DySBr [Pmmn] was studied in r2SCAN+rVV10, where its average net Bader charge per Dy atom equals 1.99 e, its average net Bader charge per S atom equals -1.31 e and its average net Bader charge per Br atom equals -0.69 e.
Within revTPSS, PbCO3 [Pmmn] (at a pressure of 4 GPa) (remark: doubtful) is found to have a direction-averaged hole mass mh (harmonic mean) of 2.414 m_0.
Li3NaB2F10 [C2/m] was studied in DFT-PBEsol, where its theoretical band gap Eg equals 7.35 eV.
C11H14ClNOS [P2_1] was studied in r2SCAN+rVV10, where its DOS effective mass md* of the conduction band equals 3.1 m_0, its effective density of states in the conduction band at 300 K equals 1.4e+20 cm⁻³, its energy separation to the next conduction band equals 0.00 eV, its hole effective mass mh* equals 18 m_0, its mh* (DOS) equals 11 m_0 and its effective density of states at the valence band edge at 300 K equals 9.7e+20 cm⁻³.
CuTl2AsO4 [P2_1/c] was studied in r2SCAN+U, where its theoretical minimum direct band gap equals 1.98 eV.
TaZr3N2 [Cmcm] was studied in DFT-r2SCAN, where its real permittivity ε′ at 633 nm equals 4.8 and its imaginary permittivity ε″ at 633 nm equals 14.
Within DFT-r2SCAN, Ga2GeSe [I-42d] (at 300 K) is found to have a phononic part of the thermal conductivity of 9.8 W/m-K, a lattice thermal conductivity without isotope scattering of 10 W/m-K, a phonon thermal conductivity κph in grains of size 100 nm of 5.1 W/m-K, a phonon thermal diffusivity of 6.0 mm²/s, a volumetric heat capacity at constant volume of 1.64 MJ/(m³ K) and a specific-heat-weighted anharmonic phonon linewidth in percent of frequency of 1.2.
Within DFT-r2SCAN, Al4Mo3Hf2 [Fmmm] is found to have an average volume per atom of 17.3 Å^3/atom.
Cu2LiMg3 [P4/mmm] was studied in DFT-r2SCAN, where its density equals 3.438 g/cm^3, its average distance from each atom to its closest neighbor equals 2.748 Å, its lattice parameter a equals 3.145 Å and its mean bond length between the Cu site and its 14 nearest neighbours equals 2.916 Å.
Within r2SCAN+rVV10, C13H3BBr6F2N2S [P-1] is found to have an average net Bader charge per C atom of 0.11 e, an average net Bader charge per H atom of 0.12 e, an average net Bader charge per B atom of 2.43 e, an average net Bader charge per N atom of -1.50 e, an average net Bader charge per S atom of 0.39 e and an average net Bader charge per Br atom of 0.03 e.
TiNa2Tl2Te4 [C222] was studied in PBEsol+DMFT, where its maximum long-time d-shell magnetic moment in the paramagnetic phase equals 0.000 μB and its largest unscreened (instantaneous) d-shell local moment equals 1.540 μB.
Within r2SCAN with HSE06 band edges, beryllium substituting for boron (Be_B) in Ba2BN2F [Pnma] (under the most favorable growth conditions for the defect) is found to have a formation energy with the Fermi level at midgap of 1.06 eV.
Within r2SCAN+rVV10, (NO2)AsF6 [C2/m] is found to have an average QTAIM atomic volume of As of 5.0 Å3, an average QTAIM atomic volume of N of 6.4 Å3, an average QTAIM atomic volume of O of 12.3 Å3 and an average QTAIM atomic volume of F of 14.0 Å3.
Experimentally, PtSi (Pnma) has a plasma energy of 3.69 eV (film, IR ellipsometry). Within r2SCAN, from the Fermi surface, orthorhombic PtSi is found to have a mean plasma energy ħω_p of 4.85 eV.
Experiment gives Fe2BaSe3 (Pnma) a bulk modulus of 33 GPa (powder, synchrotron X-ray diffraction in a diamond anvil cell with helium). Within r2SCAN+rVV10, Fe2BaSe3 [Pmc2_1] is found to have a first-order pressure coefficient of the electronic gap of -38.6 meV/GPa, a theoretical band-gap deformation potential dE_g/d ln V of 1.49 eV, a theoretical logarithmic volume derivative of the minimum direct bandgap of 1.36 eV, a volume scaling exponent of the magnetic moment of 0.20 and an inverse volume compressibility of 38.8 GPa.
Within SOGGA, Ga6Co5Os [Immm] is found to have an electronic density of states near the Fermi level (within about 0.4 eV) of 0.487 states/eV per atom.
Cd2Cu2Ba2S5 [C2/m] was studied in DFT-PBEsol, where its direction-averaged hole mass mh (harmonic mean) equals 0.615 m_0, its G_Hill equals 23.92 GPa, its isotropic Young's modulus in the Voigt–Reuss–Hill (VRH) scheme equals 61.50 GPa, its Poisson's ratio (Voigt–Reuss–Hill average) equals 0.285 and its speed of sound (longitudinal, polycrystalline) equals 3.850 km s⁻¹.
Within DFT-r2SCAN, Heusler GaCrFe2 [Fm-3m] is found to have a dip position in the reflection spectrum of 520 nm and a reflectance at the dip minimum of 52 %.
CuRhTe4 [P2/m] was studied in DFT-HSE06, where its theoretical band gap Eg equals 0.00 eV.
Within DFT-r2SCAN, a single Cr ↔ La site swap in CrLaSe3 [Pnma] (charge: 0) is found to have a total energy change on exchanging the positions of two nearby atoms of 3.01 eV.
Within DFT-r2SCAN, Mg6Zn7 [R-3m] is found to have a width of the energy range where the principal components of Re ε differ in sign of 0.00 eV and an average interband ε₂ between 800 and 2500 nm of 84.
Within r2SCAN with HSE06 band edges, H vacancy in Na2Mg2NiH6 [Pnma] (site 8d at 0.22 0.48 0.87) is found to have an emission FWHM at 300 K for electron capture in charge state +1 of 0.52 eV.
CoGeB2O6 [R-3] was studied in r2SCAN+U (remark: without LO-TO splitting), where its highest Γ-point phonon frequency equals 1248 cm^-1.
Within r2SCAN+rVV10, non-crystalline Si0.13C0.73H0.14 (2.051 g/cc) (remark: a learned potential made the glass) is found to have a pressure of 0.6 GPa.
Pd3In2Ga2 [Immm] was studied in DFT-r2SCAN, where its real permittivity ε′ at 633 nm equals -5.0 and its imaginary permittivity ε″ at 633 nm equals 21.
Within r2SCAN with spin–orbit coupling, hole carriers in SnGe3O8 [Immm] is found to have a Seebeck coefficient at 600 K and a carrier concentration of 1e+18 cm⁻³ of 633 uV/K, a Seebeck coefficient at 600 K and a carrier concentration of 1e+19 cm⁻³ of 435 uV/K, a Seebeck coefficient at 600 K and a carrier concentration of 1e+20 cm⁻³ of 243 uV/K and a Seebeck coefficient at 600 K and a carrier concentration of 1e+21 cm⁻³ of 93 uV/K.
Within DFT-r2SCAN, Al2NbMo [P4/mmm] is found to have an electronic density of states near the Fermi level (within about 0.2 eV) of 0.594 states/eV per atom, a ⟨vF⟩ of 5.756 10⁵ m/s, an orientationally averaged unscreened plasma frequency of 6.733 eV, an ab-plane unscreened plasma frequency of 6.887 eV, a free-carrier plasma energy in the c direction of 6.414 eV and a ρ0λ averaged over transport directions of 8.015 10⁻¹⁶ Ω m².
Ir6Ru5Co [Immm] was studied in DFT-r2SCAN, where its Co-site μ_spin magnitude (incl. SOC) equals 1.98 μB and its Ru-site μ_spin magnitude (incl. SOC) equals 0.21 μB.
Within DFT-HSE06, carbon substituting for oxygen (C_O) in non-crystalline Zr0.3333O0.6667 (mean across sites) (remark: this method missed its lab check; a learned potential made the glass; only 1 of 6 sites gave a value) is found to have a vertical charge transition level above the VBM, charge 0 to -1 of 5.47 eV and an unrelaxed charge transition level, energy below E_CBM, 0 → -1 in the 0 geometry of -0.12 eV.
IrCo2Mo [Cmcm] was studied in DFT-r2SCAN, where its magnetic moment equals 0.00 μ_B/atom.
Experiment gives MnO2 (Fd-3m) a Curie-Weiss temperature of -104 K (λ (spinel type), Li removed by acid leaching). Within r2SCAN+U, MnO2 [Fd-3m] is found to have a Curie temperature (Tc) of 45 K, a mean-field ordering temperature of 93 K, a Weiss constant θ of 93 K, an energy width of the spin-wave spectrum of 30 meV, a spin-wave exchange stiffness D of 5.6 meV Å² and a magnetic exchange stiffness (Aex) of 0.21 pJ/m.
Within DFT-r2SCAN, Al3ScYSi2 [Cm] is found to have a CIE 1976 lightness of 80, a CIELAB a* of 1, a b* value of -1 and a CIELAB chroma of 2.